formula, space group, system, method, computed E_gap [eV], lab value
Bi2 O7 Zr2, P21, -, r²SCAN, 3.6, "Bi2 O7 Zr2 (defect fluorite, Fm-3m): band gap = 2.27 eV (powder, UV-Vis-NIR diffuse reflectance)"
β-Ga2O3, C2/m, -, MS-B86bl, 2.7, band gap = 4.6 eV (β)
ordered PbSnS1.5Te0.5, Pmm2, "-3.6% strain along [100], no Poisson relaxation", mBJ, 0.0, -
rutile FeF2, P42/mnm, -, BLYP, 0.4, -
zinc-blende CdSe, F-43m, -, HSE06+D3, 1.6, "band gap = 1.7 eV (sphalerite, 300 K, direct)"
Na2Cu2SnS4, C2/m, -, HSE, 0.5, -
C4H12F4O2S2Pb2, P-1, at p = 4.5 GPa, HSE, 5.1, -
Na2 Ni1 O8 Se2, P-1, -, r2SCAN+U, 3.6, -
Se1 Sn3 Te2, Immm, -, r2SCAN+rVV10, 0.0, -
Be1 Ca1 H1 Sb1, P3m1, -, r2SCAN+SOC, 1.4, -
ordered Sn0.5Ge0.5Se, P4/mmm, -, mBJ, 0.0, -
Ba2 Se3 Si1 Te1, P21/m, -, HSE, 2.7, -
Pd2 Si3, P63/mmc, uniaxially strained by +2.4% along [0001], HSE, 0.0, -
Li1 Sb1 Sr1, Pnma, -, GW (G0W0@r2SCAN), 1.6, -
La1 Mo1 N3, Pmc21, -, DD-r2SCANH, 2.2, -
Ca1 Cu1 Ge2 O6, P21/c, -, HSE, 4.2, -